Simulation summary

| Formula | Symmetry | System | Functional | Remark | Result | measured |
|---|---|---|---|---|---|---|
| ordered AgIn$_{0.5}$Ga$_{0.5}$S$_2$ | I$\bar{4}$, #82 | - | DFT-r2SCAN | - | electron Frohlich coupling 0.396; electron polaron binding 14 meV; electron polaron mass 0.17 m_e; hole Frohlich coupling 0.887; hole polaron binding 32 meV; mean longitudinal polar phonon 35 meV | - |
| ordered Ba$_{0.5}$Ca$_{0.5}$Au$_2$Sn | R$\bar{3}$m, #166 | - | DFT-r2SCAN | - | mean Bader basin volume (Ba) 26.6 Å³; mean Bader basin volume (Ca) 12.0 Å³; mean Bader basin volume (Au) 27.4 Å³; mean Bader basin volume (Sn) 24.2 Å³ | - |
| In$_2$SbSe$_2$ | P$\bar{3}$m1, #164 | - | r2SCAN+rVV10 | - | formation energy -0.51 eV per atom | - |
| Sr$_2$EuS$_3$ | P$\bar{3}$m1, #164 | - | DFT-HSE06 | - | calculated least direct gap 1.40 eV | - |
| Nb6NiGa2 | P-62m | - | DFT-r2SCAN | - | electrons per atom (filled shells, Nb 4d) 4.2; band centre from the Fermi level (filled shells, Nb 4d) -1.95 eV; electrons per atom (filled shells, Ni 3d) 8.6; band centre from the Fermi level (filled shells, Ni 3d) -3.03 eV; electrons per atom (filled shells, Ga 4s) 1.1; band centre from the Fermi level (filled shells, Ga 4s) -6.90 eV | - |
| Ag$_2$MgSnTe$_4$ | I$\bar{4}$2m, #121 | at 300 K | r2SCAN+rVV10 | - | lattice thermal conductivity (a) 1.1 W/(m K); lattice thermal conductivity (b) 1.1 W/(m K); lattice thermal conductivity (c) 0.84 W/(m K) | - |
| Ca$_2$Hf$_7$O$_{16}$ | R$\bar{3}$, #148 | $\mathrm{Al_{Hf}}$ defect, site 18f at 0.0 0.37 0.89 | r2SCAN with HSE06 band edges | - | transition level above valence band (0/-1) 1.21 eV; transition level below conduction band (0/-1) 4.76 eV | - |
| CsMgVBr$_6$ | C2, #5 | - | r2SCAN+U+rVV10 | - | formation energy -1.48 eV per atom | - |
| Pt$_3$In$_8$Ga | Pm$\bar{3}$m, #221 | neutral $\mathrm{In_{Pt}}$ defect, 24-atom cell, from the pure elements | rSCAN | doubtful: it includes the strain energy of another functional's geometry | formation energy 2.23 eV | - |
| NiRuPt$_6$ | C2/m, #12 | - | DFT-r2SCAN | - | site moments (Ni) 1.07 μB; site moments (Ru) 1.61 μB | - |
| SrZn$_2$As$_2$ | I4/mmm, #139 | - | DFT-r2SCAN | - | mean Bader charge (Sr) 1.49 e; mean Bader charge (Zn) 0.52 e; mean Bader charge (As) -1.26 e | - |
| MnZr3O | Cmcm | - | DFT-r2SCAN | - | volume 16.1 Å³ per atom | - |
| KAl$_3$SnP$_4$ | P3m1, #156 | (11$\bar{2}$1) face | r2SCAN+rVV10 | may be polar | surface energy 0.90 J/m² | - |
| MgCd$_2$(PO$_4$)$_2$ | P$\bar{1}$, #2 | - | DFT-r2SCAN | - | field gradient Vzz (P) -1.30 ×10²¹ V/m²; field gradient's asymmetry (P) 0.39 | - |
| AgCoF$_4$ | Cmmm, #65 | - | r2SCAN+U | - | energy above hull 27 meV/atom; density 4.86 g/cm³ | - |
| Ca$_3$InGa$_3$ | C2/m, #12 | - | DFT-r2SCAN | - | interband ε2 (0.5 eV) 37; interband ε2 (0.75 eV) 29; interband ε2 (1 eV) 20; interband ε2 (1.25 eV) 24; interband ε2 (1.5 eV) 27; interband ε2 (2 eV) 19 | - |
| Ag$_2$MgSiSe$_3$S | Cm, #8 | - | DFT-HSE06 | - | calculated least direct gap 1.98 eV; calculated band gap with spin-orbit coupling 1.90 eV | - |
| VO | P4/nmm, #129 | (0 0 1) face, 4.5 Å film | PBEsol+U | doubtful: it includes the strain energy of another functional's geometry | surface energy -1.18 J/m² | - |
| Sr$_3$YPt$_8$ | R3m, #160 | - | DFT-r2SCAN | - | field gradient Vzz (Y) 0.16 ×10²¹ V/m²; field gradient's asymmetry (Y) 0.00 | - |
| Rb$_2$(O$_2$)Br$_2$ | P$\bar{3}$m1, #164 | - | DFT-HSE06 | - | sizes of the largest moments within atomic spheres (O) 0.56 μB | - |
| Cs2TcO4 | Pnma | - | DFT-r2SCAN | - | mean Bader charge (Cs) 0.89 e; mean Bader charge (Tc) 2.31 e; mean Bader charge (O) -1.02 e | - |
| GeSiN$_2$S | Pca2$_1$, #29 | - | r2SCAN+rVV10 | - | calculated least direct gap 3.43 eV | - |
| PtCo$_3$Ni | R3m, #160 | -0.75% uniaxial strain along [010] | HSEsol | - | net magnetic moment 1.44 μB per atom | - |
| K2CeCdO4 | P2/m | - | r2SCAN shifted to the HSE06 gap | - | onset of direct absorption at 1 per μm 3.97 eV; calculated onset above band gap 0.16 eV; onset of direct absorption at 10 per μm 4.33 eV; direct absorption at 589 nm 0.00 per μm; efficiency of an ideal solar cell 0.5 μm thick by direct absorption 0.0 % | - |
| hcp Y | P6$_3$/mmc, #194 | - | vdW-DF3-opt2 | - | volume 31.7 Å³ per atom | volume = 33.79 Å³/atom (diffraction) |
| SrAl$_2$ | I4$_1$/amd, #141 | - | vdW-DF-C09 | - | formation energy -0.29 eV per atom | - |
| Y$_2$CF$_2$ | P$\bar{3}$m1, #164 | - | DFT-r2SCAN | without LO-TO splitting | highest zone-center phonon frequency 550 cm⁻¹ | - |
| AgZnVO$_4$ | I$\bar{4}$, #82 | antisite vanadium on the zinc sublattice, in equilibrium with the phases into which the crystal would decompose | r2SCAN with HSE06 band edges | further charges may be stable | formation energy with Fermi level in mid gap 2.90 eV | - |
| C15 PrPt$_2$ | - | (1 0 0) face | DFT-r2SCAN | - | work function 3.15 eV | - |
| BaGdCo$_2$O$_5$ | P4/mmm, #123 | - | DFT-r2SCAN | - | Curie Weiss temperature -25 K | - |
| FeAu$_5$Ag$_2$ | I4/mmm, #139 | - | SevenNet-0 (machine-learned potential) | - | volume 17.4 Å³ per atom | - |
| RuRh5Ga6 | Immm | - | DFT-r2SCAN | - | absorption of a small sphere in water (400 to 700 nm) 14 μm²/μm³; absorption of a small sphere in water (700 to 1350 nm) 6.4 μm²/μm³ | - |